Ag1 Cl6 Ni1 Rb1 (P312) by r2SCAN+U+rVV10 => in-plane (ab) electron effective mass 8.8 m₀
Li2Fe2O(PO4)2F (P1) by r2SCAN+U => density of states effective mass for electrons 14 m₀, effective conduction band density of states (300 K) 1.3e+21 cm⁻³, separation between the lowest conduction band and the next one of the same spin 1.50 eV, effective mass of holes 9.0 m₀, m*$_{DOS}$,h 8.3 m₀, effective density of states in the valence band at 300 K 6e+20 cm⁻³
Ba2ZrTiS6 (Fm-3m) by DFT (PBEsol) => min. optical phonon freq. at Γ (imag. as negative) -85.02 1/cm
Ca8 N4 Se1 (F$\bar{4}$3m) by hybrid DFT (HSE06) => computed VBM–CBM gap 1.29 eV
Sc1 Se2 (C2/m), at 300 K by DFT (r2SCAN) => upper cut-off frequency enclosing 50% of the integrated spectral thermal conductivity κ(ω) for 100 nm grains 71 1/cm, upper cut-off frequency enclosing 90% of the integrated spectral thermal conductivity κ(ω) for 100 nm grains 143 1/cm
cubic Laves phase YRh$_2$ by DFT (r2SCAN) => wavelength at the reflectance minimum 520 nm, dip reflectivity R$_{dip}$ 58 %
ZrSi$_2$ (010) contact to SrGd$_2$O$_4$ (001) by r2SCAN+rVV10 with HSE06 band edges (remark: this method failed a lab check: a barrier's change between two metals on one substrate; 4f levels left out) => E$_c$ − E$_F$ at the interface 1.98 eV, E$_F$ − E$_v$ at the interface 3.11 eV
C3 In2 S6 Zr6 (P$\bar{3}$1m) by DFT (r2SCAN) => computed VBM–CBM gap 0.00 eV
Hf1 Ir1 Ni1 (P6$_3$/mmc) by DFT (r2SCAN) => V/N 14.7 Å³/atom
Cs2 O6 Se2 Sr1 (R$\bar{3}$m) by DFT (r2SCAN) => bulk modulus divided by modulus of rigidity 2.20, compressional wave velocity 3.54 km s⁻¹, speed of sound (transverse waves) 1.88 km s⁻¹, Debye-averaged speed of sound 2.10 km s⁻¹, Θ$_D$ 229 K, theoretical minimum κ$_L$ 0.54 W/(m K)
Hf1 O4 Sn1 (Pmmm) by DFT (r2SCAN) => lattice contribution to the thermal conductivity along a at 300 K (Boltzmann transport, r2SCAN functional) 22.73 W/(m K), b-axis κ$_l$ at T = 300 K obtained by solving the BTE with the r²SCAN functional 20.06 W/(m K), c-axis phonon thermal conductivity κ$_{ph}$ at T = 300 K (Boltzmann transport equation, r²SCAN meta-GGA) 36.54 W/(m K), phonon mean-free-path at a normalised accumulated thermal conductivity of 0.5 at 300 K (Peierls–Boltzmann equation, r²SCAN) 51.6 nm, isotropic average of the lattice thermal conductivity tensor at 300 K without isotopic disorder (phonon Boltzmann equation, r2SCAN meta-GGA) 26.99 W/(m K), r2SCAN BTE 4ph share of heat-carrying phonon scattering at T = 300 K 4.6 %
Bi2 O1 S2 (P4/nmm) by rev-vdW-DF2 => net magnetic moment μ 0.00 Bohr magnetons per atom
N2 Tl1 V1 (Fd$\bar{3}$m) by SG4 => m$_e$* 0.22 m₀
In3 Mg1 Y5 (P6$_3$/mcm) by DFT (r2SCAN) => spontaneous magnetization 0.051 T, spin polarization P at the Fermi energy 30 %
SrPtGe2 (R-3m) by DFT (r2SCAN) => small-sphere absorption in water over the 400–700 nm range 20 μm²/μm³, small-sphere absorption in water over the 700–1350 nm range 7.9 μm²/μm³
Ru5 Si4 Zn1 (P4/mmm) by DFT (r2SCAN) => CIELAB lightness 67, colour parameter a* 3, b* -5, chroma C* 6
Co1 F1 O2 Sr1 (P2$_1$/m) by hybrid DFT (HSE06) => formation energy -2.46 eV/atom
samsonite (Ag$_4$MnSb$_2$S$_6$) by DFT (r2SCAN) (remark: without LO-TO splitting) => highest phonon wavenumber at q = 0 (without LO–TO splitting) 342 1/cm
W (110)/Li$_2$SiO$_3$ (100) by r2SCAN+rVV10 with HSE06 band edges => E$_c$ − E$_F$ at the interface 2.61 eV
Bi1 Pu2 Rb3 Te6 (C2/m) by r2SCAN+rVV10 => distance to the convex hull 2 meV per atom, cohesive energy of the solid 3.50 eV/atom, density 6.17 g/cm³
FeBrCl5 (C2) by r2SCAN+U+rVV10 => shortest Fe–Cl distance 2.19 Å, shortest Br–Cl distance 2.38 Å
orthorhombic NiSe$_2$ by PET-OMat-S (machine-learned potential) => formation energy -0.25 eV/atom; vs experiment: NiSe2 (Pa-3): formation enthalpy = -109 kJ/mol (at 298 K)
Br2 Mo1 O1 (C2/m) by PBEsol+DMFT => computed VBM–CBM gap 0.00 eV
Cs$_2$HgO$_2$ (001) grown on Ge$_4$As$_2$Te$_7$ (0001) by r2SCAN+rVV10 => work per unit area to separate the interface into two free surfaces 0.24 J m⁻², shortest nearest-neighbor distance across the interface 3.83 Å, interface dipole barrier -1.71 eV
Cu2HgGeSe2S2 (Fmm2) by r2SCAN + spin-orbit coupling (remark: The undoped crystal's own electrons and holes change the coefficient by 10 μV/K or more up to 10¹⁸ per cm³ at 300 K, up to 10¹⁹ at 600 K and up to 10²⁰ at 900 K, and the second set's often at heavier doping and lower temperature too. Those values, of which some even have their sign reversed, hang on the gap, and on giving electrons and holes the same relaxation time. r2SCAN usually makes a gap too narrow. HSE06 gives these bands a gap of 0.81 eV) => relaxation-time-normalized electrical conductivity of the undoped crystal at 300 K 0.036 ×10¹⁸ per Ω m s, relaxation-time-normalized electrical conductivity of the undoped crystal at 600 K 0.60 ×10¹⁸ per Ω m s, relaxation-time-normalized electrical conductivity of the undoped crystal at 900 K 1.9 ×10¹⁸ per Ω m s
Ba1 Cu1 Si1 (P2$_1$3) by DFT (r2SCAN) => mean energy for a set of vacant lattice sites 1.32 eV
La6N5S (C2/m) by DFT (r2SCAN) => C44 59.4 GPa, C55 66.1 GPa, C66 50.2 GPa, C15 -5.5 GPa, C25 3.8 GPa, C35 -1.0 GPa
Cl8 Cs1 Fe2 Pu1 (C2) by r2SCAN+U+rVV10 => formation energy -1.73 eV/atom
rock-salt BaO (Fm$\bar{3}$m) by DFT (r2SCAN) (remark: no self-trapped carrier was found) => self-trapping energy of the electron polaron 0.00 eV
Ag1 Au1 In1 Mg1 (F$\bar{4}$3m) by DFT (PBEsol) (remark: without LO-TO splitting) => highest phonon wavenumber at q = 0 (without LO–TO splitting) 209 1/cm
Ca1 Ni5 Sb3 (Cmcm) by DFT (r2SCAN) => main component V$_{zz}$ of the EFG tensor at Ca 0.56 ×10²¹ V/m², quadrupole asymmetry parameter for calcium 0.50, Ca NQCC (absolute value) 0.554 MHz, highest Ca NQR frequency 0.116 MHz
Mg1 O6 Ta2 (Pbcn) by DFT (r2SCAN) => distance to the convex hull 0.0 meV per atom, cohesive energy of the solid 6.99 eV/atom, density 7.84 g/cm³, formation enthalpy with spin-orbit coupling -3.137 eV/atom